First-principles data

Q: What does an estimate of Eu²⁺'s light (r²SCAN+U ΔSCF and a learned potential's force constants, scaled to measurement) give for CaSrSiSe2S2 (Pnma)?
A: The estimated Eu²⁺ 5d–4f emission energy is 2.33 eV.

Task: estimate the an estimate of the light of Eu²⁺ (r²SCAN+U ΔSCF, scaled to measurement, and a learned potential's force constants for a structure that it relaxed and DFT didn't) result for K2SiS3 (C2/m).
Answer: estimated Eu²⁺ 5d–4f emission energy 1.99 eV

Q: What does an estimate of Eu²⁺'s light (r²SCAN+U ΔSCF and a learned potential's force constants, scaled to measurement) give for SrBrCl (Pnma)?
A: The estimated Eu²⁺ 5d–4f emission energy is 3.24 eV.